Calculated properties

HSE predicts that LiPO3 (lithium metaphosphate) (P212121, orthorhombic) has a net magnetic moment of 0.00 μB/atom. GGA-PBE gives SnSiGe2 (I-42d, tetragonal) (under biaxial strain of -2% in the (001) plane) a calculated band gap of 0.21 eV. r²SCAN predicts that NaAl(SO4)2 (anhydrous sodium alum) (C2/m, monoclinic) has a calculated least direct gap of 6.83 eV. r²SCAN gives KPtSb (P63/mmc) a shear modulus of 10 GPa and a Young's modulus of 27 GPa. PET-OMAD-S (machine-learned potential) predicts that 2H-AgCoO2 (P63/mmc) has an elastic constant C44 of 28.29 GPa and a Poisson's ratio (Hill average) of 0.340. GGA-PBEsol predicts that CsBiSe2 (R-3m) (on the lattice of TlBiSe2) has a mean distance to the nearest neighbour of 2.980 Å and a mean distance from the Cs site to its 6 nearest neighbours of 3.275 Å. r2SCAN+U fit to orders, Monte Carlo predicts that Li3FeF6 (R3) (transition: Néel) has a Néel temperature by the fit to orders of 2 K. GGA-PBE predicts that Ca3NiGa3Ge2 (P-62m) has a volume of 20.2 Å³/atom. r2SCAN+rVV10 predicts that RbGeBr3 (rubidium germanium tribromide) (R3m, rhombohedral) has a formation energy of -1.17 eV/atom. In the lab, LaH2 (Fm-3m) shows a resistivity of 30 μΩ cm (295 K). GGA-PBEsol predicts that fluorite-type LaH2 (Fm-3m) has a phonon-limited resistivity at 300 K of 16.3 μΩ cm. HSE predicts that K6MgSi8 (Pnnm) has a calculated band gap of 1.95 eV. r2SCAN with spin-orbit coupling gives AgInTe2 (silver indium ditelluride) (I-42d, tetragonal) a spin splitting at the conduction edge in r2SCAN of 0.000 meV, a Rashba coefficient of the conduction edge in r2SCAN of 0.01 eV Å and a valley splitting of the valence edge in r2SCAN of 0.000 meV. r2SCAN, of the electrons alone, at long wavelengths predicts that Mo3Cs2O10 (C2/c, monoclinic) has a refractive index of 1.734 and a birefringence of 0.084. PBE+D3(BJ) predicts that Nb2LiNaBr12 (Pc, monoclinic) has a bulk modulus of 13 GPa. HSE gives BiYO2I2 (P4mm, tetragonal) a calculated band gap of 2.64 eV. Experiment gives unstrained C (Fd-3m) a volume of 5.67 Å³/atom (303 K, diffraction). GFN1-xTB (tight binding) predicts that cubic diamond (carbon) (under biaxial strain of +1.6% in the (001) plane) has a volume of 5.7 Å³/atom. As measured, unstrained AlAs (F-43m) has a thermal conductivity of 0.91 W/(cm K). As measured, unstrained AlAs (zincblende, F-43m) has a thermal conductivity of 0.8 W/(cm K) and a thermal conductivity of 0.91 W/(cm K) (300 K). GGA-PBEsol predicts that zinc-blende AlAs (F-43m) (-2% uniaxial strain along [111]) has a lowest optical phonon at the zone centre (negative if imaginary) of 356.4 cm⁻¹, a mean lattice thermal conductivity at 300 K of 73.35 W/(m K), a lattice thermal conductivity across the c axis at 300 K of 74.56 W/(m K), a lattice thermal conductivity along the c axis at 300 K of 70.94 W/(m K) and a mean lattice thermal conductivity at 300 K with a single isotope of each element of 73.35 W/(m K). r2SCAN+rVV10 gives BaH3BO4 (P-1, triclinic) a density of 4.00 g/cm³, an energy above competing phases of 55 meV/atom and a cohesive energy of 5.02 eV/atom. GGA-PBE predicts that Zr2FeOs3 (R-3m) has a density of 13.71 g/cm³, an energy above competing phases of 7 meV/atom, a cohesive energy of 7.46 eV/atom and a states at Fermi level of 1.08 per eV per atom. GGA-PBEsol gives NiSrP (P63/mmc, hexagonal) a phonon-limited resistivity at 300 K of 22.8 μΩ cm. r²SCAN gives Tc4ZrSc (P63mc, hexagonal) a net magnetic moment of 0.00 μB/atom. GGA-PBEsol gives GaAl2PAs2 (I-4m2) a hole mass (harmonic mean over directions) of 0.219 m_e, a shear modulus (Hill average) of 42.74 GPa, a Young's modulus (Hill average) of 108.0 GPa, an elastic constant C11 of 142.0 GPa and an elastic constant C12 of 30.57 GPa. CHGNet 0.3.0+D3(BJ) (machine-learned potential) predicts that a two-dimensional (2D) nanosheet of Bi2MnTe4 (R-3m, rhombohedral) (2 layers thick) has a cleavage energy of 0.34 J/m2. DFT-LDA gives YIr (Pm-3m) a net magnetic moment of 0.00 μB/atom. PBEsol+D3 gives Li3Sb (Fm-3m) (+5.4% shear strain between [001] and [110]) (remark: doubtful: differences from other cells or methods may come from unequal k-meshes, smearings or other settings) a mean electron effective mass of 0.35 m_e. r2SCAN+rVV10 gives rock-salt ytterbium(II) telluride a net magnetic moment of 0.00 μB/atom. As measured, Nb3Al (Pm-3n) has a density of 7.2 g/cm³. r²SCAN predicts that A15 triniobium aluminide (Pm-3n, cubic) has a density of 7.29 g/cm³, an energy above competing phases of 37 meV/atom, a cohesive energy of 5.95 eV/atom and a states at Fermi level of 1.65 per eV per atom. HSE06@PBE gives GaYN2 (P3m1, trigonal) a calculated band gap of 1.99 eV. In experiments on SiC (P63mc), the static permittivity is 10.2 (4H). GGA-PBE gives 4H-carborundum (P63mc, hexagonal) a static dielectric constant of 10.6. In the lab, InAs (zinc blende, F-43m) shows a cohesive energy of 549 kJ/mol. In the lab, InAs (zincblende, F-43m) shows a density of 5.667 g/cm³. r²SCAN gives rock-salt indium monoarsenide (Fm-3m, cubic) a density of 6.86 g/cm³, an energy above competing phases of 241 meV/atom, a cohesive energy of 2.78 eV/atom and a states at Fermi level of 0.58 per eV per atom. a Pourbaix diagram gives WSe2 (tungsten(IV) selenide) (P-62c, hexagonal) (pH: 7) a driving force to decompose in water at pH 7 and 1.23 V of 4.28 eV per atom, a share of its atoms other than O and H that dissolve or leave as gas at pH 7 and 1.23 V of 100 % and a volume of the solids with oxygen that it turns into at pH 7 and 1.23 V, over its own of 0.0. MEAM (force field) gives alpha-Ti (P63/mmc) (-2.4% biaxial strain in the (0001) plane, other dimensions held) a lowest optical phonon at the zone centre (negative if imaginary) of 170.6 cm⁻¹.